DFT results

* K2IrH6 (Fm-3m): hybrid DFT (HSE06) theoretical energy band gap 2.03 eV
* W3CrO12 (Cm), at 10 GPa: DFT (PBEsol) theoretical energy band gap 1.16 eV
* RbUOCl4 (C2/m): hybrid DFT (HSE06) theoretical energy band gap 3.80 eV
* Hf2CuGa (Amm2): DFT (r2SCAN) theoretical energy band gap 0.00 eV
* PrAuGe (P6_3mc): hybrid DFT (HSE06) (remark: 4f levels left out) theoretical energy band gap 0.00 eV
* K2BiScSe4 (P2/m): hybrid DFT (HSE06) theoretical energy band gap 2.37 eV
* HoKSe2 (R-3m), on the lattice of HoTlSe2: hybrid DFT (HSE06) theoretical energy band gap 2.56 eV
* LiZnAsS4 (I-4): r2SCANh theoretical energy band gap 3.05 eV
* CaLaY2Te4 (P4/mmm): DFT (PBEsol) theoretical energy band gap 0.00 eV
* ZrSSe (P6_3mc), on the lattice of SnSSe: hybrid DFT (HSE06) theoretical energy band gap 1.46 eV; vs experimental value: ZrSSe (P-3m1): band gap = 1.46 eV (single crystal, n-type, approximate)
* Sc2SnSb (R-3m): hybrid DFT (HSE06) theoretical energy band gap 0.00 eV
* K2VAs2 (Ibam): hybrid DFT (HSE06) theoretical energy band gap 0.87 eV
* ordered Mg0.5Hg0.5Se (Pmn2_1): HISS theoretical energy band gap 1.83 eV
* Mg4CuZn (I422), (100)-oriented surface, 16.4 Å film: hybrid DFT (HSE06) theoretical energy band gap 0.00 eV
* MoAu4 (R-3m): PBEsol+DMFT theoretical energy band gap 0.00 eV
* Na2ZnSn2S6 (Fdd2): DFT (LDA) theoretical energy band gap 1.63 eV; vs experimental value: band gap = 2.71 eV (orthorhombic)
* C18H12O4S4 (P-1): hybrid DFT (HSE06) theoretical energy band gap 2.97 eV
* BeCd3S2Se2 (R3m): PBE0 theoretical energy band gap 2.49 eV
* NaZnSH (R-3m): DFT (PBEsol) theoretical energy band gap 2.65 eV
* C13H12HgN8 (P-1): r2SCAN+rVV10 theoretical energy band gap 1.99 eV
* Na3Sr3AsSb2 (P-62m), at 6 GPa: vdW-DF2 theoretical energy band gap 1.22 eV
* K7P3 (P2_1/m): hybrid DFT (HSE06) theoretical energy band gap 0.00 eV
* Ca2NbN3 (C2/c): hybrid DFT (HSE06) theoretical energy band gap 2.08 eV
* Ca5V3O13 (P6_3/m): hybrid DFT (HSE06) theoretical energy band gap 3.43 eV
* HfSeBr2 (R3m): vdW-DF2 theoretical energy band gap 1.81 eV
* KInSe2 (I4/mcm): hybrid DFT (HSE06) theoretical energy band gap 2.66 eV; vs experimental value: KInSe2 (C2/c): band gap = 2.71 eV (film, UV/visible spectroscopy)
* Eu2HFCl2 (P-4m2), 1 + 1 superlattice: HSEsol theoretical energy band gap 2.17 eV
* MgGa2SnN4 (Pc): G0W0 with spin-orbit coupling theoretical energy band gap 2.82 eV
* TlCoInCl6 (C2): hybrid DFT (HSE06) theoretical energy band gap 3.76 eV
* Be9Zn3As4Te6 (C222), start: r²SCAN: GW (G0W0@r2SCAN) theoretical energy band gap 1.71 eV
* Sr2CuInO3S (P4/nmm): SCAN theoretical energy band gap 1.09 eV; vs experimental value: band gap = 2.29 eV (powder, diffuse reflectance)
* ordered Sn0.25Ge0.75Te (R3m): hybrid DFT (HSE06) theoretical energy band gap 0.22 eV